Formula	Space group	Case	Functional	Volume [Å³ per atom]	measured
YPd2CuGa2	P-3m1	-	r2SCAN+SOC	17.1	-
hexagonal Al$_{3}$B$_{5}$N$_{8}$	P-6m2, #187	at 2 GPa	rev-vdW-DF2	10.6	-
trigonal CoMgKCl$_{6}$	P312, #149	-	r2SCAN+U+rVV10	25.0	-
monoclinic NbTi$_{2}$FeO$_{8}$	C2/m, #12	-	r2SCAN+U	10.8	-
tetragonal TiO$_{2}$	I4$_{1}$/amd, #141	-	HSE06 hybrid DFT	24.0	TiO2 (P42/mnm): volume 10.39 Å³/atom (diffraction)
monoclinic Ge$_{2}$SeTe	P2$_{1}$/m, #11	-	rev-vdW-DF2	25.6	-
SnGeVO6	P42nm	-	r2SCAN+U	10.4	-
rhombohedral Mo$_{6}$SrTe$_{8}$	R-3, #148	-	r2SCAN+rVV10	25.5	-
tetragonal IrCoLaGe$_{2}$	I-4m2, #119	-	HSE06 hybrid DFT	17.8	-
orthorhombic Sn$_{2}$Pd$_{3}$Sb	Cmcm, #63	-	r2SCAN meta-GGA	20.2	-
tetragonal Rh$_{4}$Cr$_{3}$Si	I4/mmm, #139	-	r2SCAN meta-GGA	13.4	-
tetragonal RuKCs$_{2}$O$_{4}$	I-4, #82	-	r2SCAN meta-GGA	22.2	-